Within PET-OMat-S (machine-learned potential), CaF2-type nickel disilicide is found to have an atomic volume of 13.3 Å3/atom. When NiSi2 (Fm-3m) is measured, the volume is 13.17 Å³/atom (diffraction).

Within r2SCAN meta-GGA, orthorhombic Na2MgTeS4 (Imma) is found to have an atomic volume of 20.9 Å3/atom.

monoclinic PtAu3 (C2/m) (-1.2% isotropic strain within the (001) plane) was studied in DFT (PBEsol), where its atomic volume equals 16.4 Å3/atom.

Within DFT (PBEsol), orthorhombic HfGaAl (Pmma) is found to have an atomic volume of 17.0 Å3/atom.

Within MACE-MPA-0 (machine-learned potential), tetragonal SrPdAs (I4_1md) is found to have an atomic volume of 24.1 Å3/atom.

rhombohedral AuB4 (R-3m) was studied in HSE06 hybrid DFT, where its atomic volume equals 8.7 Å3/atom.

C22H12N2O2S (P-1) (at 1 GPa) was studied in r²SCAN+D3(BJ), where its atomic volume equals 9.2 Å3/atom. Experiment gives C22H12N2O2S (P-1) at ambient pressure a volume of 10.21 Å³/atom (173 K, diffraction).

tetragonal BaSr2GaO4F (I4/mcm) was studied in r2SCAN meta-GGA, where its atomic volume equals 15.1 Å3/atom.

tetragonal GeV2O6 (P4_2/mnm) was studied in r²SCAN+U, where its atomic volume equals 9.6 Å3/atom.

Within r2SCAN meta-GGA, rhombohedral Sr2Pt6SiB (R-3m) is found to have an atomic volume of 18.1 Å3/atom.

orthorhombic CuS3Br (Pmna) was studied in r2SCAN meta-GGA, where its atomic volume equals 22.7 Å3/atom.

Within r2SCAN meta-GGA, rhombohedral PuMn2 (R-3m) is found to have an atomic volume of 18.1 Å3/atom. Experiment gives PuMn2 (Fd-3m) a volume of 16.14 Å³/atom (diffraction).